Calculations on TiN (space group P-62m) with GFN1-xTB (tight binding) yield a wavenumber of the lowest-lying optical phonon at the Brillouin zone centre (negative if imaginary) of 157.4 cm^-1.

With HSE, we obtain for Ca<sub>6</sub>Sn<sub>2</sub>NH (space group Fm-3m) a calculated direct band gap of 0.99 eV, a calculated band gap with SOC of 0.90 eV and a calculated SOC-corrected minimum direct gap of 0.90 eV.

With HSE06+D3, we obtain for Cl (space group Cmce) (under an applied pressure of 8 GPa) a unit cell dimension a of 5.571 angstrom, a unit cell dimension b of 3.764 angstrom, a c-axis lattice parameter of 7.693 angstrom, a mass density of 2.919 g/cm³, a mean NN distance of 1.966 angstrom and a minimum first-shell coordination distance d<sub>min</sub> of Cl of 1.966 angstrom. In the lab, Cl (Cmce) shows a = 6.223, b = 4.456, c = 8.178 Å (100 K, diffraction, on the paper's own axes). In the lab, Cl2 (solid, Cmce) at ambient pressure shows a density of 2.03 g/cm³ (solid state).

Calculations on LiHfIrSn (space group F-43m) with r²SCAN+D3(BJ) yield a wavenumber of the lowest-lying optical phonon at the Brillouin zone centre (negative if imaginary) of 153.8 cm^-1, a relative permittivity ε<sub>r</sub> (electronic contribution, averaged over directions) of 14.74, an orientationally averaged refractive index in the long-wavelength limit of 3.839 and a n<sub>e</sub> − n<sub>o</sub> of 0.000.

Calculations on BiGa<sub>2</sub>Se<sub>4</sub> (space group P4/nnc) with r²SCAN+rVV10 yield an average Bi Bader charge of 0.84 e, an average Ga Bader charge of 1.07 e and an average Se Bader charge of -0.75 e.

Calculations on Rh<sub>3</sub>In<sub>2</sub>S<sub>2</sub> (space group R-3m) with r²SCAN yield a shear modulus of 56.2 GPa, an elastic modulus of 144 GPa, a Poisson's ratio (μ) of 0.28, a mass density of 8.03 g/cm³, a bulk modulus −V(∂P/∂V) of 111 GPa and a universal anisotropy index A^U of 0.27.

Calculations on SrSnS<sub>2</sub> (space group R-3m) with DFT-LDA yield a wavenumber of the lowest-lying optical phonon at the Brillouin zone centre (negative if imaginary) of 72.76 cm^-1.

With r²SCAN, we obtain for V<sub>2</sub>Ni<sub>3</sub>B<sub>2</sub> (space group Cmmm) a reflectance at a wavelength of 450 nm of 57 %, a reflectance at a wavelength of 550 nm of 57 %, a reflectance at a wavelength of 633 nm of 59 % and a reflectance at a wavelength of 650 nm of 59 %.